Task: estimate the LDA result for CsCl-type CsI.
Answer: longitudinal elastic wave velocity 2.45 km/s, transverse speed of sound 1.41 km/s and θD 134 K
As measured, it has a longitudinal speed of sound of 2.212 km/s (CsCl structure, polycrystal, derived from elastic constants and density, VRH average), a transverse speed of sound of 1.276 km/s (CsCl type, 286 K, Hill average of single-crystal elastic constants, ultrasonic pulse) and a Debye temperature of 124 K (single crystal, calorimetric, specific heat at 1.7-20 K).

Q: What does r2SCAN+rVV10 give for a-Mg0.35Si0.3B0.27Al0.08O1.475 (remark: a learned potential made the glass)?
A: The longitudinal acoustic velocity is 6.19 km/s and the vT is 3.46 km/s.